composition & method & unit-cell volume [Å³] \\
\hline
BaSi2 (high-pressure form, EuGe2 type, P-3m1, Z = 1, X-ray diffraction) & experiment & 76 \\
Pb (fcc, Fm-3m, 4 atoms per cell, probably low temperature) & experiment & 118 \\
Zn3P2Pb3WO14 (P321, Z = 1, 293 K, diffraction) & experiment & 317 \\
NiSe (hexagonal NiAs type, P63/mmc, 4 atoms per cell, 293 K, powder X-ray diffraction) & experiment & 62 \\
HfSiS (tetragonal PbFCl type, P4/nmm, 6 atoms per cell) & experiment & 99 \\
NaNbO3 (Pbcm, Z = 8, diffraction) & experiment & 477 \\
CeSn3 (Pm-3m, Z = 1, diffraction) & experiment & 105 \\
Sn2Pt (Fm-3m, 12 atoms per cell, diffraction) & experiment & 267 \\
TmCu2In (MnCu2Al type, Fm-3m, 16 atoms per cell) & experiment & 280 \\
KSnSO4F (P-1, Z = 2, diffraction) & experiment & 264 \\
C4H7O2NS (P212121, 60 atoms per cell, 293 K, diffraction) & experiment & 560 \\
NiAl2O4 (spinel, Fd-3m, 56 atoms per cell, X-ray diffraction) & experiment & 521 \\
TiIr (P4/mmm, Z = 1, diffraction) & experiment & 30 \\
ZnCl2 (I-42d, Z = 4, X-ray diffraction) & experiment & 302 \\
KNpCuS3 (Cmcm, Z = 4, single crystal, 296 K, single-crystal X-ray diffraction) & experiment & 562 \\